DFT results

1. C22H30O6S2 (No. 2): r2SCAN+rVV10 mean Bader charge (C) 0.07 e, mean Bader charge (H) 0.03 e, mean Bader charge (O) -1.29 e, mean Bader charge (S) 2.66 e
2. LaMg7Zn5 (No. 44): r2SCAN plasma frequency 4.45 eV, rms Fermi velocity 7.35 ×10⁵ m/s, resistivity times mean free path 20.0 ×10⁻¹⁶ Ω m², lowest plasma frequency 3.64 eV, highest plasma frequency 5.69 eV, resistivity times mean free path along best axis 13.3 ×10⁻¹⁶ Ω m²
3. MnAl2O4 spinel (No. 227), temperature: 300: Boltzmann equation in r2SCAN+U (remark: without scattering by spins) mean lattice thermal conductivity at 300 K by the Boltzmann equation in r2SCAN+U 18.80 W/(m K), lattice thermal conductivity in r2SCAN+U at 300 K in the worst direction 18.8 W/(m K), ratio of the best direction's lattice thermal conductivity to the worst's at 300 K by the Boltzmann equation in r2SCAN+U 1.00
4. Sc9MgHf2 (No. 123): r2SCAN net magnetic moment 0.00 μB/atom
5. IrCuZnGa (I-4m2): PET-OMat-S (machine-learned potential) formation energy -0.23 eV/atom
6. NiPt3Si4 (No. 11), gallium dissolved at low concentration: r2SCAN (remark: it replaces Si) heat of solution at saturation -0.07 eV, change of volume 1.0 Å³ per solute atom
7. MoZn5 (No. 65): r2SCAN electrons per atom (filled shells, Mo 4d) 6.3, band centre from the Fermi level (filled shells, Mo 4d) -2.11 eV, electrons per atom (filled shells, Zn 3d) 10, band centre from the Fermi level (filled shells, Zn 3d) -7.75 eV
8. Ba2CoPtN (P4/mmm): r2SCAN volume 23.0 Å³/atom
9. PtPd2Al (Fmmm), +2% uniaxial strain along [100], other dimensions held: MACE-MPA-0 (machine-learned potential) energy relative to the unstrained cell 3.378 meV/atom, uniaxial stress, positive in tension 3.511 GPa
10. Ra2ScNpO6 (Fm-3m): r2SCAN mean electron effective mass 20.00 m_e
11. (0 1 0)-oriented Na2Cd3SnO6 surface (No. 70): r2SCAN surface energy 0.75 J/m2
12. Y2AuSn (No. 11): r2SCAN colour CIELAB (L*) 74, colour CIELAB (a*) 1, colour CIELAB (b*) 10, colour CIELAB (C*) 10
13. CaPt2 (No. 194): r2SCAN unscreened plasma energy of free electrons 3.10 eV, least unscreened plasma energy over polarisations 2.57 eV, plasmonic quality −ε1/ε2 at 633 nm 0.28, sunlight absorbed by an opaque piece 41 %, daylight through a 10 nm film 27 %, width of hyperbolic range 0.00 eV
14. Sc2In (No. 139): PBEsol formation energy -0.36 eV/atom
15. Au4GeP10 (R3m): r2SCAN (remark: metallic, and in good metals electrons carry most of the heat) bulk over shear modulus 2.00, longitudinal sound speed 4.74 km/s, transverse sound speed 2.60 km/s, mean sound speed 2.90 km/s, Debye temperature 323 K, minimum lattice thermal conductivity 0.78 W/(m K)
16. Fr3AtI2Br3Cl3 (No. 8): TASK (remark: doubtful) mean electron effective mass 2.41 m_e
17. Ba2GaAmSe5 (P-1): r2SCAN+rVV10 mean Bader charge (Ba) 1.47 e, mean Bader charge (Ga) 1.01 e, mean Bader charge (Am) 1.66 e, mean Bader charge (Se) -1.12 e
18. Hf2TaRh (No. 123): r2SCAN mean Bader basin volume (Hf) 14.8 Å³, mean Bader basin volume (Ta) 22.6 Å³, mean Bader basin volume (Rh) 21.6 Å³
19. (01-12)-oriented CdS surface (No. 160), terminated by a half layer of S, with Cd beneath, from the bulk band edges: HSE06 surface ionization energy 7.21 eV; vs measured: CdS (P63mc): surface ionisation energy 7.26 eV (photoemission)
20. MnP-type NiSi (No. 62), -1% biaxial strain parallel to (100): PBEsol lowest optical phonon at the zone centre (negative if imaginary) 164.2 cm⁻¹
21. film of Li3NbO4(110) on InOF(101): r2SCAN+rVV10 with HSE06 band edges valence offset (film less substrate) 1.07 eV, conduction offset (film less substrate) 3.41 eV
22. BN (No. 187), at 300 kelvin: r2SCAN+rVV10 median free path (heat carriers) 82 nm, median speed (heat carriers) 11 km/s, median lifetime (heat carriers) 6.8 ps
23. Na2LiRuF6 (No. 14): HSE06 calculated least direct gap 2.76 eV
24. Fe64Ta16P20 metallic glass: r2SCAN (remark: a learned potential made the glass) harmonic heat capacity (100 K) 0.189 J/(g K), harmonic heat capacity (150 K) 0.252 J/(g K), harmonic heat capacity (200 K) 0.287 J/(g K), harmonic heat capacity (250 K) 0.307 J/(g K), harmonic heat capacity (300 K) 0.319 J/(g K), harmonic heat capacity (400 K) 0.333 J/(g K)
25. ordered CuGa0.5Al0.5S2 (No. 82): r2SCAN percent change of axes for 1 percent of volume (a) 0.35, percent change of axes for 1 percent of volume (c) 0.30
26. film of LaRhO3(001) on BaMgF4(010): r2SCAN+rVV10 with HSE06 band edges valence offset (film less substrate) 4.62 eV, conduction offset (film less substrate) -2.70 eV
27. ZrIrPtIn (I-4m2): r2SCAN states at Fermi level with spin-orbit coupling 0.11 per eV per atom
28. MgGe(PO4)2 (C2/m): r2SCAN hole mass (along b) 1.1 m_e, hole mass (at 19° from [101]) 2.5 m_e, hole mass (at 9° from [10−1]) 12 m_e
29. beta-NaGaO2: the RPA on the volume (on PBEsol's orbitals) volume by the RPA 13.18 Å³ per atom; vs measured: volume 13.12 Å³/atom (diffraction)
30. (0 1 0)-oriented RbVO3 surface (No. 57), t_film = 11.3 Å: mBEEF (remark: doubtful: it includes the strain energy of another functional's geometry) surface energy 0.25 J/m2
31. (1 0 1)-oriented TlBa2NbO6 surface (No. 87): r2SCAN (remark: may be polar) surface energy 1.19 J/m2
32. LaAl3(BO3)4 (No. 155), p-type transport: HSE06 with spin–orbit coupling Seebeck coefficient at 600 K (doping 1e+18 per cm³) 681 μV/K, Seebeck coefficient at 600 K (doping 1e+19 per cm³) 483 μV/K, Seebeck coefficient at 600 K (doping 1e+20 per cm³) 289 μV/K, Seebeck coefficient at 600 K (doping 1e+21 per cm³) 120 μV/K